Within DFT (r2SCAN), CuGaMg [F-43m, No. 216] is found to have a density of 5.03 g/cm^3, a crystal binding energy relative to isolated atoms of 2.90 eV/atom and a DOS at the Fermi level of 0.38 per eV per atom.
As measured, Ni3Sn (P63/mmc) has a volume of 12.89 Å³/atom (diffraction). Within DFT (PBEsol), Ni3Sn [P6_3/mmc, No. 194] is found to have a volume of 12.4 A^3/atom.
D022 titanium trialuminide was studied in DFT (PBEsol), where its volume equals 15.6 A^3/atom.
α-hafnium metal was studied in optB86b-vdW, where its near-Fermi-level density of states (DOS, window half-width ≈ 0.2 eV) equals 0.792 states/eV per atom, its mean Fermi speed equals 3.584 10⁵ m/s, its Drude plasma energy ħω_p averaged over directions equals 4.224 eV, its ħω_p,ab equals 4.140 eV, its c-axis unscreened plasma energy equals 4.388 eV and its direction-averaged ρλ equals 13.66 10⁻¹⁶ Ω m².
AgCuF8V [P-1, No. 2] was studied in r2SCAN+U, where its volume equals 13.6 A^3/atom.
CoS4Zr2 [Cm, No. 8] was studied in DFT (r2SCAN), where its net spin moment equals 0.14 μB/atom.
Within PET-OMat-S+D3(BJ) (machine-learned potential), an ultrathin sheet of ordered Hf0.6Zr0.4S1.8Se0.2 [Cm, No. 8] (2L) is found to have an energy of cleavage of 0.42 J m-2.
Within r2SCAN+rVV10, F4LiO2Re [P-42_1m, No. 113] is found to have a net spin moment of 0.00 μB/atom.
Within rSCAN, NS3Sc4 [Pm-3m, No. 221] is found to have a near-Fermi-level density of states (DOS, window half-width ≈ 0.4 eV) of 0.371 states/eV per atom.
Within DFT (PBEsol), SbGaNAs [Pmm2] (remark: without LO-TO splitting) is found to have a highest optical phonon frequency at Γ of 437 cm⁻¹.
Bi2RuZr6 [P-62m, No. 189] was studied in PBEsol with the coupling to phonons, where its Sommerfeld coefficient equals 39.99 mJ/(mol K²).
Mg(SO3F)2·2H2O [P-1] was studied in r2SCAN+rVV10, under hydrostatic pressure, where its hydrostatic bulk modulus equals 15 GPa.
Within HSE06, on the structure from r2SCAN, Ba3Ti3O6(BO3)2 [P-62m] is found to have an electronic contribution to the relative permittivity at the HSE06 level of 4.21.
Within DFT (r2SCAN), CoSiW [Imma, No. 74] is found to have a volume of 12.0 A^3/atom.
Na2HgPb [F-43m] was studied in DFT (PBEsol), where its logarithmic average phonon frequency ω_log equals 5.2 meV and its product λ⟨ω²⟩ of EPC constant and mean square phonon frequency equals 19 meV².
In the lab, unstrained SiC (2H, P63mc) shows a band gap of 3.2 eV. 2H-carborundum [P6_3mc, No. 186] ((10-10)-plane biaxial strain: +4.5%) was studied in DFT (PBE), where its theoretical E_gap equals 1.92 eV.